Computed values

Within optB86b-vdW, alpha-tin monoxide is found to have a volume of 18 Å³/atom. In experiments on it, the volume is 17.48 Å³/atom (diffraction).
anti-CdI2-type tantalum hemicarbide (at 10 GPa) was studied in DFT (PBE), where its resistivity times mean free path, ρλ (along c) equals 19.50 10⁻¹⁶ Ω m².
Within r2SCAN+U, Na3CuFe2O6 (P-3m1) is found to have a density of 4.52 g/cm³ and an energy above competing phases of 15 meV/atom.
potassium aurate (P4/mbm) was studied in DFT (r2SCAN), where its formation energy equals -0.9 eV/atom.
KCuF5 (P21) was studied in DFT (r2SCAN), where its formation energy equals -1.9 eV/atom.
CoAlO2(OH)2 (Pmc21) was studied in r2SCAN+rVV10, where its volume equals 8 Å³/atom.
Within DFT (r2SCAN), Na2WTcO6 (P-1) is found to have a theoretical band gap of 1.7 eV.
NiVF6 (R-3) was studied in r2SCAN+U, where its theoretical least direct gap equals 1.44 eV.
Within hybrid DFT (HSE06), CsCaBi (P63/mmc) is found to have a theoretical least direct gap of 0.65 eV.
ScMg4 (I4/m) was studied in PET-OMAD-S (machine-learned potential), where its volume equals 23 Å³/atom.
ordered Ga0.5Al0.5P (R3m) was studied in DFT (r2SCAN), where its volume equals 20 Å³/atom.
Within DFT (r2SCAN), ordered In0.5Al0.5N (Pmc21) is found to have a largest coupling of a longitudinal thickness vibration of 4.1 %, a largest longitudinal piezoelectric strain coefficient of 5.2 pC/N, a largest longitudinal piezoelectric stress coefficient of 1.17 C/m², a largest transverse coefficient e31,f of a clamped film of 0.99 C/m², a largest longitudinal piezoelectric voltage coefficient of 49.1 mV m/N and a largest harvesting figure e31,f²/ε of 9.7 GPa.
Within DFT (PBEsol), the V_O[0] defect (site 4 of 4) in ordered Hf0.5Ti0.5O2 (P21) (24-atom cell) is found to have a mean outward shift of the defect site's first shell of neighbours of 0.021 Å and a largest shift of a host atom of 0.120 Å.
LuSI (Pmmn) was studied in r2SCAN+D4, where its volume equals 33 Å³/atom.
HfCoZnAl4 (P4/mmm) was studied in DFT (r2SCAN), where its density equals 6.27 g/cm³, its energy above competing phases equals -6 meV/atom, its cohesive energy equals 4.28 eV/atom and its states at Fermi level equals 0.29 per eV per atom.
Within DFT (r2SCAN), ordered In0.5Ga0.5Te (P63mc) is found to have a volume of 35 Å³/atom.
Cu2WS4 (P-42m) was studied in HSE06+D3, where its net magnetic moment equals 0.0 μB/atom.
WSiC2 (P3m1) (on the lattice of WAlC2) was studied in DFT (r2SCAN), where its resistivity times mean free path, ρλ (in the basal plane) equals 19.05 10⁻¹⁶ Ω m² and its resistivity times mean free path, ρλ (along c) equals 22.62 10⁻¹⁶ Ω m².
Within PET-OMAD-S (machine-learned potential), zinc-blende ZnS (F-43m) (-1% biaxial strain in the (001) plane) is found to have a mean lattice thermal conductivity at 300 K of 47.26 W/(m K), a lattice thermal conductivity across the c axis at 300 K of 45.44 W/(m K), a lattice thermal conductivity along the c axis at 300 K of 50.91 W/(m K) and a mean lattice thermal conductivity at 300 K with a single isotope of each element of 55.41 W/(m K). As measured, unstrained ZnS (F-43m) has a thermal conductivity of 27 W/(m K) (m-ZnS grade). As measured, unstrained ZnS (sphalerite, F-43m) has a thermal conductivity of 26.6 W/(m K).
indium(III) bromide (C2/m) was studied in vdW-DF-cx, where its volume equals 31 Å³/atom. In experiments on it, the volume is 30.33 Å³/atom (diffraction).
Within DFT (r2SCAN), RbIn4 (I4/mmm) is found to have a density of 5.84 g/cm³, a cohesive energy of 2.31 eV/atom and a states at Fermi level of 0.278 per eV per atom.
RbRuBrF5 (P21/m) was studied in r2SCAN+rVV10, where its theoretical band gap equals 0.7 eV.
matlockite-type BaFCl was studied in DFT (LDA), where its theoretical smallest direct gap equals 5.072 eV.
Within r2SCAN+rVV10, Hf3InN (Cmcm) is found to have a density of 12.60 g/cm³, an energy above competing phases of -34 meV/atom, a cohesive energy of 6.51 eV/atom and a states at Fermi level of 0.41 per eV per atom.
Within DFT (r2SCAN), BaGeN2 (Cmce) is found to have a theoretical Kane energy of the transition across the least direct gap of 0.00 eV.
Within DFT (PBEsol), the TaPO5(100) surface (P4/nmm) (12.9 Å film) is found to have a surface energy of 1.3 J/m2.
Within DFT (r2SCAN), Ba2MgS2F2 (I-4m2) is found to have a density of 4.19 g/cm³, an energy above competing phases of 199 meV/atom and a cohesive energy of 4.75 eV/atom.
diyttrium carbide (R-3m) (+1.5% uniaxial strain along [0001]) was studied in DFT (r2SCAN), where its density of states within about 0.2 eV of the Fermi level equals 0.779 states/eV per atom, its mean Fermi velocity equals 2.354 10⁵ m/s, its Drude plasma energy (mean over directions) equals 2.380 eV, its Drude plasma energy (in the basal plane) equals 2.740 eV, its resistivity times mean free path, ρλ (mean over directions) equals 21.18 10⁻¹⁶ Ω m² and its resistivity times mean free path, ρλ (in the basal plane) equals 16.25 10⁻¹⁶ Ω m².
the sodium lanthanum oxide(110) surface (I41/amd) (6.8 Å film) was studied in HSEsol, where its surface ionization energy equals 4.6 eV.
Within DFT (r2SCAN), CaCuAs2 (P4/nmm) is found to have a density of 5.34 g/cm³, an energy above competing phases of 49 meV/atom, a cohesive energy of 3.59 eV/atom and a states at Fermi level of 0.56 per eV per atom.
Within r2SCAN+U+rVV10, Rb2CoI4 (P21/m) is found to have a density of 4.15 g/cm³ and an energy above competing phases of -32 meV/atom. Measurements on Rb2CoI4 (P21/m) find a density of 4.02 g/cm³ (Sr2GeS4 type, single crystal, measured density).
A 2D form of vanadium disulfide (P-3m1) (1 layer) was studied in DFT (LDA), where its cleavage energy equals 0.4 J/m2.